Computed values

## In₃ZnSr₆ in P2₁/m, monoclinic
r²SCAN results
formation energy from the elements: -0.4 eV per atom

## Cu₃RhLa₄ in Pmm2, orthorhombic
PET-MAD-S 1.6 (machine-learned potential) results
formation energy from the elements: -0.3 eV per atom

## T-yttrium tantalate
GGA-PBEsol results
formation energy from the elements: -3.4 eV per atom
experiment: YTaO4 (M' monoclinic, P2/c): formation enthalpy = -2067 kJ/mol (powder, 298 K, oxide melt solution calorimetry with literature oxide enthalpies)

## AlPdSr in Pbcm, orthorhombic
r²SCAN results
formation energy from the elements: -0.7 eV per atom

## WTiO₅ in P-1, triclinic, non-spin-polarized
r²SCAN+rVV10 results
formation energy from the elements: -2.8 eV per atom

## Mo₃Hf₂Si in R-3m, rhombohedral
r²SCAN results
formation energy from the elements: -0.3 eV per atom

## Cs2Hg3I8 in Cm
rVV10 results
formation energy from the elements: -0.7 eV per atom

## C₁₃H₁₇I₂N₅O₂Pt in P-1, triclinic
r²SCAN+D3(BJ) results
formation energy from the elements: -0.2 eV per atom

## YTl₃I₆ in C2, monoclinic
r²SCAN+rVV10 results
formation energy from the elements: -1.1 eV per atom

## AgFe₄Zr in F-43m, cubic
r²SCAN results
formation energy from the elements: 0.0 eV per atom

## ZnRu₃Si₂ in P4/mmm, tetragonal
PET-MAD-S 1.6 (machine-learned potential) results
formation energy from the elements: -0.5 eV per atom

## phosphorus trifluoride (PF₃) in P2₁3, cubic
r²SCAN+rVV10 results
formation energy from the elements: -2.5 eV per atom

## PtIrBa₂Se₆ in Fm-3m, cubic
MACE-MPA-0 (machine-learned potential) results
formation energy from the elements: -0.7 eV per atom

## WHf₃O₈ in P-4m2, tetragonal
SCAN results
remark: doubtful: it includes the strain energy of another functional's geometry
formation energy from the elements: -3.3 eV per atom

## AuCo₂Sc₄ in R-3m, rhombohedral
GGA-PBEsol results
formation energy from the elements: -0.4 eV per atom

## CrBaTeO₆ in C2, monoclinic
r²SCAN results
formation energy from the elements: -2.1 eV per atom

## GaAlSe3 in Cmc21, sheet, 1 layer
r²SCAN+D3(BJ) results
formation energy from the elements: -0.8 eV per atom

## Rh₂PdK₂O₆ in C2/m, monoclinic
r²SCAN results
formation energy from the elements: -1.1 eV per atom

## palladium selenite (PdSeO₃) in P2₁/m, monoclinic
vdW-DF-cx results
formation energy from the elements: -0.6 eV per atom

## strontium molybdate (SrMoO₄) in C2/m, monoclinic
r²SCAN results
formation energy from the elements: -2.7 eV per atom
experiment: SrMoO4 (I41/a): formation enthalpy = -370.3 kcal/mol (298 K)

## TiAlLaBaO₆ in F-43m, cubic
r²SCAN results
formation energy from the elements: -3.5 eV per atom

## Zn₂RuSc in I4/mmm, tetragonal
rev-vdW-DF2 results
formation energy from the elements: -0.4 eV per atom

## GaSn in Pm-3m
r²SCAN results
formation energy from the elements: 0.2 eV per atom

## InB₃N₂As₂ in Pmm2, orthorhombic
RPA@r²SCAN results
formation energy from the elements: 0.4 eV per atom